Simulation summary

intermetallic Zr2Ni (I4/mcm) by DFT (r2SCAN) => mean atomic volume 18.3 Å³ per atom; vs observed: volume = 18.47 Å³/atom (diffraction)